First-principles data

MgCo8CdB8 (P2/c), pH: 7 by a Pourbaix diagram (r²SCAN, with tabulated energies of ions and oxides) -> aqueous decomposition free energy ΔG$_{pbx}$ at 0 V and pH 7 1.43 eV per atom, mole fraction of constituent elements other than O and H leached or evolved as gas at 0 V, pH 7 100 %, V(O-containing solid products)/V(parent) at pH 7, E = 0 V 0.0